DFT results

According to r²SCAN+rVV10, Au₂BaSb₂(001) (P2₁/m, monoclinic) (Au-terminated, with 2 Sb beneath) has an electron work function of 4.49 eV.
According to r2SCAN meta-GGA, CPdTi₂(101̄1) (P6₃/mmc, hexagonal) (Ti-terminated, with C beneath) has an electron work function of 3.51 eV.
According to DFT-LDA, Ti₃W₄(0001) (R3̄m, rhombohedral) (19.0 Å thick film) has an electron work function of 4.74 eV.
According to r2SCAN meta-GGA, kagome FeSn(0001) (terminated by half a plane of Sn, with Fe₃Sn beneath) has an electron work function of 4.68 eV. As measured, FeSn (hexagonal kagome (alternating Fe3Sn and Sn2 layers), P6/mmm) has a work function of 4.1 eV (film, (0001) face, secondary electron cut-off photoemission).
At the r2SCAN meta-GGA level, hexagonal MoP(112̄2) shows an electron work function of 4.54 eV.
According to r2SCAN meta-GGA, CaCu5-type Cu₅La(101̄1) (Cu-terminated, with LaCu₂ beneath) has an electron work function of 3.50 eV.
At the HSE06 hybrid DFT level, the (100) surface of Mg2ZrRh (I4/mmm) (8.6 Å film) shows an electron work function of 3.68 eV.
According to r2SCAN meta-GGA, MoSi2-type Ti₂Zn(101) has an electron work function of 3.42 eV.